Calculated properties

- shandite-type Sn2Ni3S2 (R-3m), uniaxial [0001] strain of +2.4%, laterally clamped: GGA-PBEsol basal-plane ρ_e-ph at 300 K 44.48 μΩ·cm, ρ_c (phonon-limited, 300 K) 91.78 μΩ·cm, electron-phonon coupling constant λ 0.470, electronic MFP λ_e (T = 300 K) 4.847 nm [lab value: unstrained Sn2Ni3S2 (R-3m): resistivity 40 μΩ cm (polycrystal, 98% dense, 300 K, Linseis LSR3-800)]